compound  space group  method  result  experiment
CsCl-type AlFe  -  PBE0  spin magnetic moment of Fe 2.81 μB  ordered moment = 0 μB (for Fe)
orthorhombic FeYO3  -  rVV10  spin magnetic moment of Fe 3.49 μB  -
rhombohedral FeBiO3  -  optB88-vdW  spin magnetic moment of Fe 3.45 μB  ordered moment = 4.11 μB (rhombohedrally distorted perovskite, single crystal, for Fe)
β-FeSe  P4/nmm  r²SCAN+D3  spin magnetic moment of Fe 3.05 μB  -
GaMnFe2  Fm-3m  DFT (r2SCAN)  spin magnetic moment of Fe 2.62 μB; spin magnetic moment of Mn 3.50 μB  -
kagome Sn2Fe3  -  HSE06+D3  spin magnetic moment of Fe 2.97 μB  ordered moment = 2.1 μB (single crystal, for Fe, 5 K, saturation magnetization per Fe)
FeGe2  I4/mcm  BLYP  spin magnetic moment of Fe 1.68 μB  ordered moment = 1.2 μB (for Fe)